{"formula": "amorphous Ag–Ge–Te (9 at.% Ag, 24 at.% Ge and 67 at.% Te)", "xc": "r2SCAN+rVV10", "remark": "a learned potential made the glass", "harmonic heat capacity (100 K) [J/(g K)]": 0.181, "harmonic heat capacity (150 K) [J/(g K)]": 0.201, "harmonic heat capacity (200 K) [J/(g K)]": 0.209, "harmonic heat capacity (250 K) [J/(g K)]": 0.214, "harmonic heat capacity (300 K) [J/(g K)]": 0.216, "harmonic heat capacity (400 K) [J/(g K)]": 0.218}
{"formula": "InClF2", "sg": "Cmcm", "xc": "r2SCAN+rVV10", "net magnetic moment [μB per atom]": 0.0}
{"formula": "alpha-Na2S2", "xc": "r2SCAN shifted to the HSE06 gap", "computed onset above band gap [eV]": 2.51, "onset of direct absorption at 10 per μm [eV]": 5.38, "direct absorption at 589 nm [per μm]": 0.00, "efficiency of an ideal solar cell 0.5 μm thick by direct absorption [%]": 1.6}
{"formula": "Sc3AsSe2", "sg": "C2/c", "xc": "isotropic Eliashberg theory in r2SCAN", "superconducting temperature by isotropic Eliashberg theory [K]": 0.1}
{"formula": "Ge5S2Se2Te", "sg": "R3m", "xc": "r²SCAN", "lowest optical phonon at the zone centre (negative if imaginary) [cm⁻¹]": 36.33}
{"formula": "Na2InNbO4", "sg": "I-42m", "xc": "HSE06", "remark": "doubtful: it relaxed to a cell whose proportions differ from the given one's by over 8%", "volume [Å³ per atom]": 17}
{"formula": "KCd(CO3)F", "sg": "P-6c2", "xc": "HSE06", "computed least direct gap [eV]": 4.92, "computed band gap with spin-orbit coupling [eV]": 4.92, "measured": "KCd(CO3)F (P-6m2): optical gap 5.11 eV (powder, diffuse reflectance), optical gap 5.46 eV (powder, UV-vis diffuse reflectance)"}
{"formula": "Mn2Fe3Al3", "sg": "Immm", "xc": "r²SCAN", "highest mode slope [cm-1/GPa]": 4.6, "highest mode Gruneisen parameter": 1.38, "least Gruneisen parameter of modes from 50 cm-1": 1.1, "bulk modulus [GPa]": 117}